Simulation summary

compound, symmetry, case, functional, remark, result, experiment
SrIF, Pnma, -, r2SCAN, -, density 4.58 g/cm³; energy above competing phases 46 meV/atom; cohesive energy 4.41 eV/atom, -
Sr11Bi3N3Te2, P4/mmm, -, r2SCAN+rVV10, -, energy of formation -1.2 eV/atom, -
rock-salt NaBr, Fm-3m, +3% equibiaxial strain in (111), r2SCAN, -, lattice constant a 6.003 Å; density 3.165 g/cm³; mean distance to the nearest neighbour 3.002 Å; shortest distance from Na to its first shell of neighbours 3.002 Å; longest distance from Na to its first shell of neighbours 3.002 Å; strain normal to the (111) plane -2.482 %, "unstrained NaBr (Fm-3m): a = 5.97 Å (298 K); unstrained NaBr (rock salt, Fm-3m): density 3.202 g/cm³ (300 K, X-ray density)"
titanite (CaTiSiO5), C2/c, -, r2SCAN, -, volume 12 Å³/atom, volume 12.44 Å³/atom (diffraction)
Nb2C, P-3m1, -, PBE, -, density of states within about 0.4 eV of the Fermi level 0.501 states/eV per atom, -
LiBGeO4, I-4, +1.6% equibiaxial strain in (001), WC, doubtful, hole mass (harmonic mean over directions) 4.149 m_e, -
antifluorite Rb2S, Fm-3m, -, PBE, -, net moment 0.0 μB/atom, -
SrLa2Ga2O7, I4/mmm, -, DD-r2SCANH with spin-orbit coupling, -, excess of the least direct gap over the band gap by DD-r2SCANH 0.26 eV, -
AgMnF3, R3m, -, r2SCAN+U, -, largest atomic moment 4.06 μB; magnetisation 0.00 T; lead of parallel spins over the best other order -16 meV per magnetic atom, -
KNa2Sb, Fm-3m, -, PBEsol, -, change of the gap with temperature near 300 K at a fixed lattice -0.165 meV/K; electronic permittivity in PBEsol 8.7; static permittivity in PBEsol 17.8; mean energy of the polar phonons in PBEsol 17 meV, -
Sr3MnTiO7, I4mm, -, r2SCAN+U, -, density 5.28 g/cm³; energy above competing phases 9 meV/atom, -
CaAg3Ge2, Imma, -, r2SCAN, -, net moment 0.0 μB/atom, -
altaite (PbTe), -, -, HSE06, -, calculated band gap 0.9 eV, "band gap 0.31 eV (rock salt, 300 K)"
KBaCo4P4, Cmmm, -, r2SCAN, -, calculated band gap 0.0 eV, -
TiVO4, P2/c, -, r2SCAN+U, -, energy of formation -2.9 eV/atom, -
InSe, R-3m, -, DD-r2SCANH with spin-orbit coupling, -, excess of the least direct gap over the band gap by DD-r2SCANH 0.00 eV, -
NaCl-type CsF, -, -, LDA, -, shear modulus (Hill average) 12.32 GPa; Young's modulus (Hill average) 33.01 GPa; elastic constant C11 69.20 GPa; elastic constant C12 16.92 GPa; elastic constant C44 7.05 GPa, "shear modulus 9.61 GPa (NaCl structure, polycrystal, 298 K, Voigt-Reuss-Hill average of single-crystal constants, from single-crystal elastic constants), Young's modulus 25.41 GPa (NaCl structure, polycrystal, 298 K, Voigt-Reuss-Hill average of single-crystal constants, from single-crystal elastic constants), C11 44.06 GPa (NaCl structure, single crystal, 298 K, adiabatic, ultrasonic), C12 12.45 GPa (300 K), C44 7.58 GPa (rocksalt)"
AgNiF4, P2_1/c, -, r2SCAN, -, spin polarisation of a current along its best direction 0.0 %; largest altermagnetic splitting 0.00 eV; mean altermagnetic splitting 0.000 eV; lead of the best altermagnetic order over the best other -3.1 meV per magnetic atom, -
CuAlGeSe4, I-4, -, r2SCAN+rVV10, -, shear modulus 27 GPa; Young's modulus 67 GPa, -
wurtzite AlN, -, +1% equibiaxial strain in (0001), PBEsol+D3, -, mean electron mass 0.30 m_e, -
Sr2AsCl, C2/c, -, G0W0@r2SCAN (with r2SCAN's spin-orbit coupling added), -, calculated least direct gap by G0W0 with spin-orbit coupling 2.57 eV; calculated excess of the least direct gap over the band gap by G0W0 with spin-orbit coupling 0.00 eV, -
ZnNiCo3O8, R3m, -, r2SCAN+U, -, density 5.56 g/cm³; energy above competing phases 96 meV/atom, -
ZnSnS3, R3m, -, r2SCAN+rVV10, -, density 4.32 g/cm³; energy above competing phases 102 meV/atom; cohesive energy 3.48 eV/atom, -
Mn4AlB4, Immm, -, r2SCAN, -, energy of formation -0.4 eV/atom, -
AlTiN2, R-3m, -, r2SCAN, -, density 4.79 g/cm³; energy above competing phases 216 meV/atom; cohesive energy 6.03 eV/atom; states at Fermi level 0.32 per eV per atom, -
BaSrOI2, Ima2, -, r2SCAN+rVV10, -, density 4.91 g/cm³; energy above competing phases 25 meV/atom; cohesive energy 4.44 eV/atom, -
BaCdSbH, P3m1, -, "r2SCAN with independent particles and r2SCAN's gap, where absorption reaches 1 per μm", "by direct transitions alone, 0.08 eV above the indirect gap", photon energy at which absorption reaches 1 per μm 1.47 eV, -
RbBrF6, R-3, -, r2SCAN, -, density 3.63 g/cm³; energy above competing phases -64 meV/atom; cohesive energy 2.50 eV/atom, -
InPO4·H2O, P-1, -, r2SCAN, -, volume 10 Å³/atom, volume 10.28 Å³/atom (diffraction)
Li2PdGe, F-43m, "wavelength: 633, thickness: 10", PBEsol, -, redness a* -6; yellowness b* 47; chroma C* 47; share of sunlight that a flat surface absorbs 21 %; transmittance of daylight through a film 10 nm thick 71 %; width of the hyperbolic range of photon energy 0.00 eV, -
Li2Fe3Te2O12, P1, -, r2SCAN+U, -, calculated band gap 0.2 eV, -
KBePO4, Pna2_1, -, r2SCAN0, -, energy of formation -2.8 eV/atom, -